First-principles data

At the r2SCAN level, K2CuSb in Cmcm (spin polarisation off) shows a volume per atom of 33 Å³/atom.
At the r2SCAN+rVV10 level, C10H20I2Si2 in P-1 shows a volume per atom of 12 Å³/atom.
At the LDA level, K3InI4 in I4/mmm (+3% uniaxial strain along [100]) shows a volume per atom of 40 Å³/atom.
According to SCAN, PtTeO4 in I-4 has a volume per atom of 15 Å³/atom.
According to r2SCAN, Nb5WSi4 in P4/mmm has a volume per atom of 16 Å³/atom.
According to r2SCAN+rVV10, Ag2HgSnTe4 in I-4 has a volume per atom of 33 Å³/atom.
According to r2SCAN, Mg2ScS3 in P-3m1 has a volume per atom of 18 Å³/atom.
According to r2SCAN+U, MgMoF6 in R-3 has a volume per atom of 13 Å³/atom.
At the r2SCAN+rVV10 level, RuO3 in P21/c shows a volume per atom of 11 Å³/atom.
Experiment gives Bi3(TeO6)(BO3) (P63) a volume of 13.97 Å³/atom (293 K, diffraction). At the revPBE+D3 level, Bi3(TeO6)(BO3) in P63 shows a volume per atom of 14 Å³/atom.
In the lab, YSb (Fm-3m) shows a volume of 29.28 Å³/atom (diffraction). According to r2SCAN+rVV10, B2 yttrium antimonide has a volume per atom of 27 Å³/atom.
According to LDA, tungsten oxytetrabromide in I4 (remark: doubtful) has a volume per atom of 24 Å³/atom.
At the r2SCAN level, Ti3Au5 in P4/mmm shows a volume per atom of 17 Å³/atom.
According to PBEsol, Nb4RuAlC2 in P-6m2 has a volume per atom of 14 Å³/atom.
At the SevenNet-0 (machine-learned potential) level, Cu2MnGeS4 in I-42m ((001) biaxial strain, ε = +1%) shows a volume per atom of 19 Å³/atom.
At the r2SCAN level, TlInF3 in I4/mmm shows a volume per atom of 19 Å³/atom.
According to r2SCAN, Cs2MgBr2Cl2 in I4/mmm has a volume per atom of 34 Å³/atom.
At the r2SCAN level, BiAuO2 in Pnma shows a volume per atom of 18 Å³/atom.
According to r2SCAN+rVV10, BaBi2 in P21/m has a volume per atom of 37 Å³/atom.
At the r2SCAN level, MoNi3Zn2 in P4/mmm shows a volume per atom of 12 Å³/atom.
According to HSE06+D3, BaMgHgSb2 in Pnma has a volume per atom of 30 Å³/atom.
At the PET-OMat-S (machine-learned potential) level, ordered RbZnP0.5As0.5 in P-6m2 shows a volume per atom of 28 Å³/atom.
At the r2SCAN level, ScPt2 in I41/amd shows a volume per atom of 16 Å³/atom.
At the MACE-MPA-0 (machine-learned potential) level, Co2PdFe4 in I4mm (-1.6% biaxial strain in the (110) plane) shows a volume per atom of 12 Å³/atom.
According to r2SCAN, In4BP5 in I-4m2 has a volume per atom of 23 Å³/atom.
According to r2SCAN, TiNb2CN2 in I4mm has a volume per atom of 11 Å³/atom.
At the r2SCAN+rVV10 level, Cd2PdCl6 in C2/c shows a volume per atom of 26 Å³/atom.
At the r2SCAN level, LiRhH3 in Pm-3m shows a volume per atom of 8 Å³/atom.
Measurements on unstrained ZrO2 (P21/c) find a volume of 11.72 Å³/atom (diffraction). According to r2SCAN, monoclinic zirconia in P21/c (uniaxial strain ∥ [001]: -4.5%) has a volume per atom of 11 Å³/atom.
At the r2SCAN level, ordered Ba0.5Sr0.5Sn3 in P-6m2 shows a volume per atom of 31 Å³/atom.
According to r2SCAN-L, ordered Mg0.25Cd0.25Hg0.5S in P3m1 has a volume per atom of 25 Å³/atom.
At the r2SCAN+rVV10 level, FrMnAs in P4/nmm shows a volume per atom of 30 Å³/atom.